{"compound": "VAuAl", "space_group": "P4/nmm", "system": "(101) surface, ending in Al over V", "method": "r2SCAN", "directionally averaged tensile surface stress [N/m]": 1.6}
{"compound": "ordered Bi2Te2.5Se0.5", "space_group": "C2/m", "method": "r²SCAN+rVV10", "bulk-to-shear modulus ratio": 1.70, "P-wave velocity V_P [km s⁻¹]": 2.73, "speed of sound (transverse waves) [km s⁻¹]": 1.57, "mean sound velocity v_m [km s⁻¹]": 1.74, "Debye temperature θ_D [K]": 159, "minimum lattice thermal conductivity [W/m·K]": 0.31}
{"compound": "Ni4YP3", "space_group": "P4/mmm", "method": "r2SCAN", "shear elastic modulus [GPa]": 80.3, "tensile modulus [GPa]": 208, "transverse contraction ratio": 0.29, "crystal density [g/cc]": 6.61, "K [GPa]": 167, "A^U": 0.18}
{"compound": "wurtzite ZnO", "space_group": "P63mc", "system": "Al on Zn's site next to a vacancy of O", "method": "HSE06", "metastable (+3/+2) CTL above the VBM [eV]": 1.84, "metastable (+3/+2) CTL below the CBM [eV]": 0.69, "metastable (+2/+1) CTL above the VBM [eV]": 1.41, "metastable (+2/+1) CTL below the CBM [eV]": 1.13}
{"compound": "Cu2ZnSnS4 (CZTS)", "space_group": "P-42c", "method": "r2SCAN", "avg. Bader charge (Cu) [e]": 0.54, "avg. Bader charge (Zn) [e]": 0.95, "avg. Bader charge (Sn) [e]": 1.53, "avg. Bader charge (S) [e]": -0.89}
{"compound": "Pb2ZrO5", "space_group": "P21/c", "method": "r²SCAN+rVV10", "enthalpy of formation [eV/atom]": -2.08}
{"compound": "Ni4U3P4", "space_group": "Immm", "method": "r2SCAN", "resistivity–mean free path product along the worst axis [×10⁻¹⁶ Ω m²]": 32.4}
{"compound": "α-molybdenum disilicide", "space_group": "I4/mmm", "method": "r2SCAN", "volume [Å³/atom]": 13.4, "experiment": "volume 13.42 Å³/atom (diffraction)"}
{"compound": "W3Ta13", "space_group": "Amm2", "method": "r2SCAN", "avg. Bader charge (Ta) [e]": 0.17, "avg. Bader charge (W) [e]": -0.73}
{"compound": "MnCr3W2", "space_group": "R-3m", "method": "r2SCAN", "enthalpy of formation [eV/atom]": 0.23}
{"compound": "FeHf4P", "space_group": "P4/mcc", "method": "r2SCAN", "d ln M/d ln V": 1.68, "K [GPa]": 137}
{"compound": "ordered Zr0.5Ti0.5O2", "space_group": "I4_1md", "system": "V_Zr^0, 36-atom simulation cell", "method": "HSE06", "calculated largest energy gap near the Fermi level [eV]": 2.158, "calculated HOMO-LUMO energy gap ΔE_HL [eV]": 0.000, "total spin moment m_s of the cell [μ_B]": 4, "max. atomic spin moment m_s [μ_B]": 1.046, "experiment": "undoped Zr0.5Ti0.5O2 (alloy, Pbcn): band gap 3.65 eV (diffuse reflectance at room temperature)"}
{"compound": "C18H26Lu2N2O20", "space_group": "P-1", "method": "r²SCAN+rVV10", "effective electron mass m*_e (∥ [1−10]) [m0]": 3.1, "electron effective mass along an axis tilted 26 degrees from [110] [m0]": 6.0}
{"compound": "InLaTeO6", "space_group": "P-31c", "system": "electron carriers", "method": "HSE06 + SOC", "max. power factor/τ (T = 300 K) [×10¹⁰ W/(m K² s)]": 2.7, "max. power factor/τ (T = 600 K) [×10¹⁰ W/(m K² s)]": 7.8, "max. power factor/τ (T = 900 K) [×10¹⁰ W/(m K² s)]": 14}
{"compound": "Ag8Ge", "space_group": "I4/mmm", "method": "r²SCAN-L", "DOS within ~0.4 eV of E_F [states/eV per atom]": 0.278}
{"compound": "SbSiTe3", "space_group": "R-3", "method": "r²SCAN+rVV10", "antimony electric field gradient (V_zz) [×10²¹ V/m²]": 4.37, "η_Q(Sb)": 0.00, "Sb quadrupolar coupling constant C_Q (absolute value) [MHz]": 57.3, "Sb NQR frequency ν_NQR (highest line) [MHz]": 17.2, "silicon electric field gradient (V_zz) [×10²¹ V/m²]": -2.79, "η_Q(Si)": 0.00}